GGA-PBEsol gives BaHBrCl in Pm, no. 6 (at 2 gigapascals) a mean atomic volume of 24.4 Å3/atom. HSE gives pyrochlore yttrium dititanate a mean atomic volume of 11.6 Å3/atom. As measured, it has a volume of 11.70 Å³/atom (293 K, diffraction). r2SCAN+D3(BJ) predicts that TaMoN2 in P-6m2, no. 187 has a mean atomic volume of 10.3 Å3/atom. rVV10 gives H2As2ZrO6 in P-3m1, no. 164 a mean atomic volume of 13.8 Å3/atom. optB88-vdW predicts that In5GaAs2Sb4 in Cm, no. 8 has a mean atomic volume of 33.5 Å3/atom. r²SCAN predicts that Zr4WC4 in I4/m, no. 87 has a mean atomic volume of 13.7 Å3/atom. r²SCAN predicts that LiBH4 in Pnma has a mean atomic volume of 8.6 Å3/atom. GGA-PBEsol gives Sn3Ge2 in Imm2, no. 44 (at 2 gigapascals) a mean atomic volume of 28.8 Å3/atom. rev-vdW-DF2 gives HfWB2 in Amm2 a mean atomic volume of 11.4 Å3/atom. r²SCAN predicts that Zn3GeO4 in P1, no. 1 has a mean atomic volume of 14.0 Å3/atom. PET-OMAD-S+D3(BJ) (machine-learned potential) predicts that reidite (zirconium silicate) in I41/a, no. 88 (ε_biax = +0.8% in the (001) plane) has a mean atomic volume of 9.7 Å3/atom. When unstrained ZrSiO4 (I41/a) is measured, the volume is 10.09 Å³/atom (diffraction). r²SCAN predicts that Ag3Sn in Cmcm has a mean atomic volume of 18.8 Å3/atom. In the lab, Ag3Sn (Pmmn) shows a volume of 18.49 Å³/atom (diffraction). r²SCAN predicts that Na2NbF6 in P-31m, no. 162 has a mean atomic volume of 13.4 Å3/atom. In the lab, Na2NbF6 (P42/mnm) shows a volume of 14.51 Å³/atom (diffraction). r²SCAN gives La3Ir4Si4 in Immm, no. 71 a mean atomic volume of 19.6 Å3/atom. HSE predicts that Ti2Nb2Cu3 in P3m1, no. 156 has a mean atomic volume of 14.9 Å3/atom. SCAN+rVV10 gives RhPt3 in Pmmm, no. 47 a mean atomic volume of 14.4 Å3/atom. B3LYP predicts that Cs2Al2As2S in C2/m, no. 12 (at 4 gigapascals) has a mean atomic volume of 27.8 Å3/atom. HSE gives Bi4Se3 in C2/m, no. 12 a mean atomic volume of 32.6 Å3/atom. Measurements on Bi4Se3 (R-3m) find a volume of 30.08 Å³/atom (diffraction). GGA-PBEsol predicts that Ag3PSe4 in Pmn21, no. 31 (ε_biax = -0.8% in the (100) plane) has a mean atomic volume of 23.1 Å3/atom. GGA-PBEsol predicts that Cu2HgSnTe4 in I-42m, no. 121 (ε_biax = +1.5% in the (100) plane) has a mean atomic volume of 29.8 Å3/atom. r2SCAN+rVV10 gives C12H12Br2N8 in C2/c a mean atomic volume of 10.9 Å3/atom. r²SCAN predicts that BaNb3O6 in P6322, no. 182 has a mean atomic volume of 15.2 Å3/atom. Experiment gives BaNb3O6 (R3m) a volume of 13.19 Å³/atom (diffraction). r²SCAN predicts that Ti3Ta3Si4 in Amm2 has a mean atomic volume of 15.3 Å3/atom. r²SCAN gives BaRhSn4 in Cmcm a mean atomic volume of 26.0 Å3/atom.